DFT results

Formula, Space group, System, Theory, Remark, Computed band gap [eV], expt.
12R-Cs₂NaCrF₆, -, -, r2SCAN+U, -, 4.10, -
alpha-BiI, C2/m, -, r2SCAN+rVV10, -, 0.91, "band gap 0.17 eV (roughly, a direct gap, at 80 K, by angle-resolved photoemission, on a single crystal)"
rhombohedral Ce₅Sm₂O₁₃, "R3m, rhombohedral", -, r2SCAN, 4f levels left out, 1.56, -
monoclinic Tl₂Cu₂Hf₃Se₈, "C2/m, monoclinic", -, r2SCAN+rVV10, -, 0.79, -
Ag2GaBSe4, I-4, -, HSE06 with spin-orbit coupling, -, 1.93, -
tetragonal scheelite BiVO₄, -, -, HSE06, -, 3.25, -
orthorhombic ordered Hf₀.₅Ti₁.₅N, "Amm2, orthorhombic", -, r2SCAN, -, 0.00, -
cubic GaSb, -, -, rev-vdW-DF2, -, 0.00, "band gap 0.68 eV (sphalerite, 298 K)"
rhombohedral Tl₂CaO₂, "R3̄m, rhombohedral", -, HSE06, -, 2.40, -
β1-Cu3Al, Fm-3m, -, PBE, -, 0.00, -
hexagonal W₂VN₃, "P6̄m2, hexagonal", -, LDA, -, 0.00, -
B1 BaTe, -, +2% isotropic strain within the (110) plane, HSE06@PBE, -, 2.14, -